First-principles data

Formula & Space group & System & Functional & Result & experiment \\
\hline
WAlB MAB phase & - & - & r2SCAN meta-GGA & abs. cross section per particle volume (small sphere in water, 400–700 nm) 7.2 μm²/μm³; abs. cross section per particle volume (small sphere in water, 700–1350 nm) 6.6 μm²/μm³ & - \\
CaTiF6 & Fm-3m & - & r2SCAN meta-GGA & dν/dP of the highest-wavenumber mode 11.4 cm-1/GPa; mode Grüneisen parameter of the highest-frequency phonon 1.11; minimum mode Grüneisen parameter γ$_{min}$ (ω ≥ 50 cm-1) -1.8; B$_0$ 64 GPa & bulk modulus = 29 GPa (powder, 295 K, high-pressure X-ray diffraction) \\
BaIn2Sn2 & I4/mmm & - & r2SCAN meta-GGA & DOS at E$_F$ 0.41 per eV per atom & - \\
tetragonal Hf$_2$CrZn & P4/mmm & - & r2SCAN meta-GGA & unscreened intraband plasma energy 3.71 eV; lowest principal unscreened plasma frequency 2.89 eV; lowest bulk plasmon energy 17.37 eV; fraction of incident sunlight absorbed by an opaque specimen 48 %; visible transmittance T$_{vis}$ at a film thickness of 10 nm 22 %; spectral width of the indefinite-permittivity range 0.00 eV & - \\
NbReMo2Se8 & Pmm2 & - & rev-vdW-DF2 & calculated band gap E$_g$ 0.00 eV & - \\
Ni2In3 & P-3m1 & -1% biaxial strain in the (11-20) plane & DFT (PBEsol) & lowest optical phonon frequency at Γ (imaginary shown as negative) 111.7 cm^-1 & - \\
tetragonal ScTaPd$_{14}$ & P4/mmm & - & r2SCAN meta-GGA & R(450 nm) 59 %; R(550 nm) 62 %; R(633 nm) 63 %; R(650 nm) 62 % & - \\
monoclinic K$_3$PuO$_4$(OH)$_2$·2H$_2$O & P2$_1$/c & - & HSE06 hybrid DFT & calculated min. direct gap 3.42 eV & - \\
hexagonal ScZr$_8$ & P6/mmm & - & PET-MAD-S 1.6 (machine-learned potential) & lowest optical phonon frequency at Γ (imaginary shown as negative) 95.98 cm^-1 & - \\
Co4Ni3Pd & C2/m & - & r2SCAN meta-GGA & shortest Co–Co bond length 2.40 Å; minimum cobalt–nickel bond distance d$_{min}$ 2.47 Å; shortest Ni–Ni bond length 2.52 Å; shortest Pd–Pd bond length 2.52 Å & - \\
WMoS4 & P-6m2 & Re on Mo's site & DD-RSH-CAM & (0/+) defect level above the top of the valence band 0.86 eV; (0/+) defect level below the bottom of the conduction band 0.56 eV & - \\
trigonal Na$_2$Ta$_2$SeS$_3$ & P3m1 & - & PET-OMat-S (machine-learned potential) & enthalpy of formation -1.11 eV per atom & - \\